W2O5Cl2 (C2/m) was studied in r²SCAN+D4, where its magnetic moment per atom equals 0.00 μ_B/atom.

Within GGA-PBEsol, BaThSb2Se2 (Pm) is found to have a magnetic moment per atom of 0.00 μ_B/atom.

Rh2FeGa (Fm-3m) was studied in r²SCAN, where its magnetic moment per atom equals 1.12 μ_B/atom.

LaTiTaO6 (P312) was studied in r²SCAN, where its magnetic moment per atom equals 0.00 μ_B/atom.

Experiment gives MnPdGe (P-62m) a net moment of 1.17 μB/atom (at 6 K). Within GGA-PBE, MnPdGe (P-62m) is found to have a magnetic moment per atom of 1.10 μ_B/atom.

Within r²SCAN, NiAl (nickel monoaluminide) (P-6m2) (using the AgAl cell parameters) is found to have a magnetic moment per atom of 0.00 μ_B/atom.

Within r²SCAN, EuRh2Cd2 (I4/mmm) is found to have a magnetic moment per atom of 1.33 μ_B/atom.

Be3Pt2Se5 (I-4m2) was studied in r²SCAN, where its magnetic moment per atom equals 0.00 μ_B/atom.